| crystal | space group | system | functional | result | lab value |
|---|---|---|---|---|---|
| Fe₂Ca₃O₅Br₂ | No. 139 | - | r2SCAN+U+rVV10 | geometric thickness of one layer (without vdW radii) 9.87 Å; lattice strain on going from bulk to free-standing monolayer -0.2 %; bulk interlayer spacing 12.49 Å; shortest interatomic distance between layers 3.83 Å | - |
| Tl₂TiI₆O₁₈ | No. 148 | - | DFT-HSE06 | theoretical bandgap energy 3.74 eV | - |
| Ir₂CoSr₂ | No. 71 | - | DFT-r2SCAN | ΔE_f -0.21 eV atom⁻¹ | - |
| C₆H₈B₂O₄ | No. 2 | (010) biaxial strain, ε = -1.2% | HSE06+D3 | lattice parameter a 4.857 Å; lattice parameter b 5.355 Å; lattice parameter c 7.173 Å; ρ 1.551 g/cc; mean nearest-neighbor separation 1.102 Å; smallest first-neighbour distance of boron 1.364 Å | C6H8B2O4 (P-1): a = 4.989, b = 5.305, c = 7.368 Å (293 K, X-ray diffraction, on the paper's own axes) |
| Pt₅Sc₄Ca | No. 123 | - | DFT-r2SCAN | 11 component of the elastic stiffness tensor in Voigt notation 169 GPa; 12 component of the elastic stiffness tensor in Voigt notation 104 GPa; 13 component of the elastic stiffness tensor in Voigt notation 93.3 GPa; 33 component of the elastic stiffness tensor in Voigt notation 200 GPa; 44 component of the elastic stiffness tensor in Voigt notation 45.0 GPa; 66 component of the elastic stiffness tensor in Voigt notation 55.5 GPa | - |
| TaLi₆KO₆ | No. 166 | - | DFT-r2SCAN | per-atom electron population of the occupied K(3p) states 5.9; mean energy of the filled potassium 3p states measured from the valence band edge -12.80 eV; per-atom electron population of the occupied Ta(5d) states 2.4; mean energy of the filled tantalum 5d states measured from the valence band edge -3.25 eV; per-atom electron population of the occupied O(2p) states 5.2; mean energy of the filled oxygen 2p states measured from the valence band edge -1.73 eV | - |
| Ru₂CaAs₂ | No. 139 | - | DFT-r2SCAN | single-axis rms displacement u_rms (Ca, 0 K) 0.055 Å; single-axis rms displacement u_rms (Ru, 0 K) 0.034 Å; single-axis rms displacement u_rms (As, 0 K) 0.037 Å | - |
| SnCdCu₂SeS₃ | No. 8 | T = 300 K | DFT-r2SCAN | median mean free path of heat-carrying phonons 170 nm; v_median of heat-carrying phonons 2.2 km/s; median relaxation time of heat-carrying phonons 76 ps | - |